DFT results

MgInMoO4 [Imma] was studied in r²SCAN+U and HSE06, where its position of the strongest infrared absorption band equals 396 1/cm, its IR intensity of the most intense mode equals 934 km/mol, its total infrared absorption intensity equals 4229 km/mol and its highest infrared-active longitudinal optical mode frequency equals 654 1/cm. YTa3O9 [P2_1/m] was studied in r2SCAN meta-GGA, where its average volume per atom equals 12.4 A^3/atom. Mg4Ir2GeSi [P-6m2] was studied in r2SCAN meta-GGA, where its Ge-site Vzz equals 18.5 ×10²¹ V/m², its asymmetry parameter of the electric field gradient at Ge equals 0.00, its Ge NQCC (absolute value) equals 87.6 MHz, its highest-frequency Ge NQR line equals 14.6 MHz, its Si-site Vzz equals 6.72 ×10²¹ V/m² and its asymmetry parameter of the electric field gradient at Si equals 0.00. Within r2SCAN meta-GGA, B2 CoGa [Pm-3m] (at 6 GPa) is found to have an elastic constant C44 of 140.6 GPa, a ν (Hill average) of 0.322, a longitudinal sound velocity vl (polycrystalline) of 6.076 km s⁻¹, an isotropic aggregate VS of 3.111 km s⁻¹ and a ΘD (elastic) of 463.9 K. rhombohedral BaBiO3 (+3.38% shear strain between [1-100] and [0001]) was studied in DFT (PBEsol) (remark: doubtful: the cells may differ in a second way, such as a distortion that only some of them made, so their differences needn't come from the stated change), where its lowest ω_opt(Γ) (< 0 if imaginary) equals 42.39 1/cm. Experimentally, unstrained MgSiAs2 (I-42d) has an optical gap of 1.83 eV (at an unstated temperature). chalcopyrite MgSiAs2 (+0.8% biaxial strain in the (100) plane) was studied in r2SCAN meta-GGA, where its calculated band gap equals 1.57 eV. Y5Fe2Te2 [Cmcm] was studied in r²SCAN+rVV10, where its Y 4d contribution to N(EF) in states per eV per Y atom equals 0.49, its Fe 3d contribution to N(EF) in states per eV per Fe atom equals 0.27, its Te 5s contribution to N(EF) in states per eV per Te atom equals 0.005 and its Te 5p contribution to N(EF) in states per eV per Te atom equals 0.048. Within r2SCAN meta-GGA, BaGa2O4 [Cmc2_1] is found to have a mean force-constant self-term for Ba of 95 N/m, a mean force-constant self-term for Ga of 380 N/m and a mean force-constant self-term for O of 224 N/m. Within r²SCAN + SOC, Sr4AsNTe [Cmcm] (remark: The undoped crystal's own electrons and holes change the coefficient by 10 μV/K or more up to 10¹⁹ per cm³ at 900 K, and the second set's often at heavier doping and lower temperature too. Those values hang on the gap, and on giving electrons and holes the same relaxation time. r2SCAN usually makes a gap too narrow. HSE06 gives these bands a gap of 1.13 eV) is found to have a relaxation-time-normalized electrical conductivity of the undoped crystal at 600 K of 0.0067 ×10¹⁸ per Ω m s and a relaxation-time-normalized electrical conductivity of the undoped crystal at 900 K of 0.11 ×10¹⁸ per Ω m s. alpha-MnF4 (at 600 K) was studied in r²SCAN+U, where its 50% quantile of the κL-weighted phonon frequency distribution equals 49 1/cm and its 90% quantile of the κL-weighted phonon frequency distribution equals 162 1/cm. PrO [Fm-3m] was studied in r2SCAN meta-GGA, where its unscreened Drude plasma frequency ħω_p equals 7.53 eV, its lowest volume plasmon energy Ep equals 3.83 eV, its threshold photon energy ħω_ib for interband absorption equals 1.08 eV, its transparency window width above the plasmon energy equals 1.60 eV, its LSPR quality factor −ε′/ε″ (λ = 633 nm) equals 4.1 and its αs (opaque sample) equals 14 %. Within r2SCAN meta-GGA, the (110) face of VMn3Co8Si4 [Pm-3m] is found to have an E_surf of 2.45 J/m².